With LDA, we obtain for SnSi5 (space group I-4m2) a second-order elastic constant C33 of 141.0 GPa, a second-order elastic constant C44 of 66.49 GPa, a VRH Poisson's ratio of 0.232, a Vickers hardness HV from an empirical formula of 8.406 GPa, a longitudinal acoustic velocity (polycrystalline average) of 6.912 km s⁻¹ and a transverse sound velocity vt of the polycrystalline aggregate of 4.085 km s⁻¹.
Calculations on monoclinic Lu3GaZr2F20 (space group C2) with HSE06 yield a calculated band gap of 8.2 eV.
Calculations on tetragonal TaNi4 (space group I4/m) with r2SCAN yield a net magnetic moment μ of 0.1 μ_B/atom.
With PET-OMAD-S (machine-learned potential), we obtain for delafossite ScCuO2 (space group R-3m) a second-order elastic constant C44 of 7.02 GPa, a VRH Poisson's ratio of 0.396, a longitudinal acoustic velocity (polycrystalline average) of 6.317 km s⁻¹, a transverse sound velocity vt of the polycrystalline aggregate of 2.623 km s⁻¹ and an elastic Debye temperature θD of 380.1 K.
Calculations on defect chalcopyrite ZnGa2Te4 (space group I-4) (on the lattice of CdGa2Te4) with PBEsol yield an average nearest-neighbour interatomic distance of 2.661 Å and an avg. NN distance at the Zn site (4 neighbors) of 2.680 Å.
With r2SCAN+rVV10, we obtain for rhombohedral PbBi2Po2Te2 (space group R-3m) an E_form of -0.3 eV per atom.
As measured, unstrained AgCd (Pm-3m) has a volume of 18.46 Å³/atom (diffraction). Calculations on cubic AgCd (space group Pm-3m) (uniaxial strain ∥ [111]: -2.4%) with LDA yield a mean atomic volume of 17 Å³ per atom.
Measurements on AgTaO3 (R3c) find a static permittivity of 150 (powder, dielectric measurement at 1 MHz). Calculations on AgTaO3 (space group F-43m) with r2SCAN yield a static εr of 288.
In the lab, Ge (Fd-3m) at ambient pressure shows a longitudinal speed of sound of 5.4 km/s (low frequency) and a transverse speed of sound of 3.18 km/s (298 K, quasi-isotropic). In the lab, Ge (cubic, Fd-3m) at ambient pressure shows a Poisson's ratio of 0.278. In the lab, Ge (diamond, Fd-3m) at ambient pressure shows a Debye temperature of 374 K (300 K). Calculations on Ge (P = 2 GPa) with PBEsol yield a VRH Poisson's ratio of 0.233, a longitudinal acoustic velocity (polycrystalline average) of 5.157 km s⁻¹, a transverse sound velocity vt of the polycrystalline aggregate of 3.043 km s⁻¹ and an elastic Debye temperature θD of 357.3 K.
Calculations on cubic YbVO4 (space group F-43m) with r2SCAN yield a site magnetic moment (max.) of 0.94 μ_B, a magnetization of 0.07 T and an energy by which FM order is favored over the best competing order of 0.0 meV per magnetic atom.
With rVV10, we obtain for a sheet of hexagonal BN (space group P-6m2) (4-layer-thick film) a cleavage energy Ecl of 0.5 J/m2.
With r2SCAN, we obtain for chalcopyrite AgAlS2 (space group I-42d) a calculated Kane energy at the minimum direct band gap of 1.87 eV.